NdAuSb2 in P4/nmm
functional: PBEsol, harmonic, at constant volume
PBEsol harmonic phonon heat capacity C_V at 298 K: 97.6 J/(mol K)

Ba2NF in Pmmn, temperature: 300
functional: self-consistent phonons (a learned potential corrected by PBEsol, on DFT's structure as the potential relaxed it when warm)
F_vib(300 K) from SCPH with a PBEsol-corrected MLIP: -39.1 meV/atom
phonon entropy S_ph (300 K, SCPH, PBEsol-corrected machine-learning force field): 153.6 J/(mol K)

hexagonal ZrMoP in P-62m
functional: PBEsol, quasi-harmonic to first order, at constant pressure, with the electrons' part, if any
constant-pressure heat capacity at 300 K calculated with PBEsol: 67.8 J/(mol K)

tetragonal Zr2TaC3 in I4/mmm
functional: PBEsol
lowest optical phonon frequency at Γ (imaginary shown as negative): 163.0 cm^-1
coefficient of linear expansion at 300 K averaged over the three principal axes: 5.474 10⁻⁶/K
Gruneisen gamma at 300 K: 1.716
C_p at 300 K: 113.22 J/(mol K)
S(298.15 K): 108.96 J/(mol K)

CoNiSb2 in P-3m1, element: Sb
functional: r2SCAN, harmonic, at constant volume
harmonic heat capacity C_V at 298 K (r2SCAN): 94.4 J/(mol K)

orthorhombic Rb2SrBeI6 in Cmc21
functional: r2SCAN, harmonic, at constant volume
harmonic heat capacity C_V at 298 K (r2SCAN): 240 J/(mol K)

Ruddlesden-Popper Sr2TiO4
functional: a learned potential, harmonic, on a structure that the potential relaxed and DFT didn't
MLIP ratio of the top to the bottom of the first phonon gap (1 if gapless): 1
ZPE (MLIP): 57.1 meV/atom
vibrational entropy at 298 K from a machine-learning potential: 156.1 J/(mol K)
experimental value: standard entropy = 38 cal/(mol K) (298.16 K, low-temperature calorimetry)

rock-salt ScS
functional: PBEsol, quasi-harmonic to first order, at constant pressure, with the electrons' part, if any
constant-pressure heat capacity at 300 K calculated with PBEsol: 46.4 J/(mol K)

cubic NbIrGe in F-43m
functional: PET-OMAD, quasi-harmonic to first order, at constant pressure (on a structure that the potential relaxed and DFT didn't)
constant-pressure heat capacity at 300 K from a machine-learning potential: 71.1 J/(mol K)

ScWO4 in Cmmm
functional: harmonic phonons (r2SCAN+U, with PBEsol+U's Born charges)
r²SCAN+U mean phonon frequency ⟨ω⟩: 376 cm^-1
highest lattice vibrational frequency from r2SCAN with a Hubbard U correction: 861 cm^-1
E_ZPE (r²SCAN+U): 69.8 meV/atom
r2SCAN+U harmonic constant-volume heat capacity at 298 K: 112.2 J/(mol K)

monoclinic PtCuAl2 in P2/m
functional: PBEsol
lowest optical phonon frequency at Γ (imaginary shown as negative): 106.5 cm^-1
coefficient of linear expansion at 300 K averaged over the three principal axes: 13.30 10⁻⁶/K
Gruneisen gamma at 300 K: 2.265
C_p at 300 K: 95.16 J/(mol K)
S(298.15 K): 125.88 J/(mol K)

cubic LaPb3 in Pm-3m, at p = 8 GPa
functional: PBEsol
lowest optical phonon frequency at Γ (imaginary shown as negative): 74.50 cm^-1
coefficient of linear expansion at 300 K averaged over the three principal axes: 10.60 10⁻⁶/K
Gruneisen gamma at 300 K: 1.809
C_p at 300 K: 101.52 J/(mol K)
S(298.15 K): 195.04 J/(mol K)
experimental value: LaPb3 (Pm-3m) at ambient pressure: linear thermal expansion coefficient = 17.7 10⁻⁶/K (298 K, thermal expansion measured between 77 and 900 K)

monoclinic Li3Ni5FeO9 in C2/m
functional: r2SCAN+U, harmonic
r2SCAN+U vibrational entropy S_vib at 298 K: 308 J/(mol K)
wavenumber of the softest cell-doubling mode from r²SCAN+U (negative when imaginary): 85 cm^-1
ratio of upper to lower edge of the lowest phonon band gap (r2SCAN+U, 1 if no gap): 1
r2SCAN+U maximum zone-center phonon frequency without the nonanalytic correction: 576 cm^-1
lowest phonon frequency ω_min in r2SCAN+U (negative if imaginary, otherwise set to 0): 0 cm^-1
r2SCAN+U frequency of the lowest zone-center optical mode (imaginary reported as negative): 145 cm^-1

KI in Fm-3m
functional: LDA
coefficient of linear expansion at 300 K averaged over the three principal axes: 33.30 10⁻⁶/K
Gruneisen gamma at 300 K: 1.568
C_p at 300 K: 51.40 J/(mol K)
S(298.15 K): 101.50 J/(mol K)
experimental value: linear thermal expansion coefficient = 42.6 10⁻⁶/K (313 K), Grüneisen parameter = 1.41, heat capacity = 52.93 J/(mol K) (298 K), standard entropy = 106.3 J/(mol K) (298.15 K)

hexagonal Ca2SbO3(OH)3 in P63cm
functional: a learned potential, harmonic, at constant volume, on a structure that the potential relaxed and DFT didn't
constant-volume heat capacity C_V at 298 K (MLIP, harmonic approximation): 181 J/(mol K)

cubic Mg8Pb3Ge in Pm-3m
functional: PET-OMAD-S (machine-learned potential)
coefficient of linear expansion at 300 K averaged over the three principal axes: 16.42 10⁻⁶/K
Gruneisen gamma at 300 K: 1.184
C_p at 300 K: 288.8 J/(mol K)
S(298.15 K): 436.8 J/(mol K)